formula, symmetry, case, functional, remark, electron effective mass [m_0], measured
C13H13N5S, No. 2, -, r2SCAN+rVV10, -, 25.00, -
ZrBa2S4, No. 11, -, r2SCAN+rVV10, -, 0.75, -
K2Mg3GeP4, C222, -, DFT-r2SCAN, -, 0.42, -
ordered Mg0.5Hg0.25Zn0.25Se, No. 121, -, r2SCAN+rVV10, -, 0.16, -
FeCr2O4, I41/amd, -, r2SCAN+U, -, 0.96, -
ordered Cd0.75Hg0.25Te, No. 42, -, DFT-r2SCAN, -, 0.06, -
wurtzite ZnS, P63mc, -, AM05, -, 0.18, electron mass 0.28 m_e (experimental value quoted from Madelung's 1992 compilation)
C14H12Cl2N2, No. 14, -, r2SCAN+rVV10, -, 6.50, -
K5AsO4F2, No. 38, -, DFT-r2SCAN, -, 0.55, -
MgSrBaSe3, No. 62, -, r2SCAN+rVV10, -, 0.45, -
ScOCl, C2/m, -, HSE06+D3(BJ), -, 2.89, -
SnTi2Sr2O8, No. 12, -, DFT-r2SCAN, doubtful, 2.46, -
Zn5CdS6, No. 146, +1.5% uniaxial strain parallel to [11-20], WC, -, 0.16, -
ordered Rb1.5Na0.5BeF4, No. 164, -, DFT-r2SCAN, -, 0.53, -
TcLi2O3, No. 15, -, DFT-r2SCAN, -, 15.00, -
K2BiMoO8P, No. 73, -, DFT-r2SCAN, -, 3.70, -
Mg2Al2O5, Ima2, -, DFT-r2SCAN, -, 0.38, -
NpBr3Cl, Pmma, -, r2SCAN+rVV10, -, 15.00, -
UYPb2S6, No. 146, -, r2SCAN+rVV10, -, 6.50, -
K2FrH3, No. 164, -, r2SCAN+rVV10, -, 0.53, -
TlPF4, No. 5, -, DFT-r2SCAN, -, 1.26, -
HfLu2SrO6, No. 148, constrained to the SrLa2HfO6 lattice, LAK, -, 0.44, -
C10H10Cl4N2Pt, No. 12, -, HSE06+D3(BJ), -, 2.43, -
Pb4AgO4Cl, No. 85, -, r2SCAN+rVV10, -, 0.65, -
AgPF6 (silver hexafluorophosphate), No. 148, -, DFT-r2SCAN, -, 0.65, -
Ag2RbF5, No. 15, -, DFT-r2SCAN, -, 1.60, -
In2Ga7BN10, P1, -, MS0, -, 0.14, -
BeMgSi2As4, No. 82, "-3% (001) biaxial strain, out-of-plane dimension fixed", DFT (LDA), doubtful, 0.38, -
ordered Sr2PBr0.5I0.5, No. 166, -, DFT-PBEsol, -, 0.42, -
thiourea (CH4N2S), No. 62, "ε = +2.4% along [001], all other strain components zero", HSE06+D3, -, 1.31, -
Al3N2As, No. 36, -, DFT-r2SCAN, -, 0.35, -
ordered Si2.25Ge0.75N4, No. 1, -, DFT-r2SCAN, -, 0.50, -